Calculations on TiNb3Al4 (Pmn21) with r2SCAN yield a bulk modulus K of 144 GPa. With r²SCAN+rVV10, we obtain for PdSi4O9N2 (P-1) a bulk modulus K of 35 GPa. With r2SCAN, we obtain for Ba4CoO4S (P3m1) a bulk modulus K of 65 GPa. With r2SCAN, we obtain for Sc3TiSn2N2 (P3m1) a bulk modulus K of 126 GPa. Calculations on NbPt2 (Fd-3m) with PET-OMat-S (machine-learned potential) yield a bulk modulus K of 234 GPa. With RPBE, we obtain for alpha-Ti3AlC2 a bulk modulus K of 151 GPa. As measured, Ti3AlC2 (P63/mmc) has a bulk modulus of 156 GPa (MAX phase). With r2SCAN, we obtain for CrB2 (R-3m) a bulk modulus K of 278 GPa. As measured, CrB2 (P6/mmm) has a bulk modulus of 228 GPa. Calculations on zircon-type LaVO4 with r²SCAN+rVV10 yield a bulk modulus K of 120 GPa. In experiments on LaVO4 (I41/amd), the bulk modulus is 93 GPa (nanostructure, high-pressure XRD). With r2SCAN, we obtain for CaCTeO5 (Pbca) a bulk modulus K of 62 GPa. Calculations on Zr3IrC (Cmcm) with r2SCAN yield a bulk modulus K of 168 GPa. Calculations on Ba2AlO3Br (P4/nmm) with PBEsol yield a bulk modulus K of 39 GPa. With r2SCAN, we obtain for CoGa4Al (I4/mcm) a bulk modulus K of 101 GPa. Calculations on Rh5Cd2SiB2 (P4/mbm) with r2SCAN yield a bulk modulus K of 225 GPa. With r²SCAN+rVV10, we obtain for Ba10Sb4O3 (I4/mmm) a bulk modulus K of 42 GPa. Calculations on Hf2NiAsP (P63/mmc) with r2SCAN yield a bulk modulus K of 167 GPa. Calculations on PdSi64 (P-43m) with r2SCAN yield a bulk modulus K of 97 GPa. With PBEsol, we obtain for SrCa3Ag6In2 (R3m) a bulk modulus K of 59 GPa. Calculations on LaCu3Pd4O12 (Im-3) with r2SCAN yield a bulk modulus K of 208 GPa. Calculations on SrAuAl (P213) with r2SCAN yield a bulk modulus K of 55 GPa. With rVV10, we obtain for TaSe2 (R3m) (at 6 GPa) a bulk modulus K of 85 GPa. In experiments on TaSe2 (phase not stated) at ambient pressure, the bulk modulus is 44 GPa. Calculations on Al4CO4 (Cmc21) with r²SCAN+rVV10 yield a bulk modulus K of 139 GPa. With PBEsol, we obtain for CeZr3C2N2 (P21/m) a bulk modulus K of 217 GPa. Calculations on AgCuZn4 (C2/m) with PBEsol yield a bulk modulus K of 115 GPa. With r2SCAN, we obtain for BaSr9Be4Ti2N12 (P4/nmm) a bulk modulus K of 88 GPa.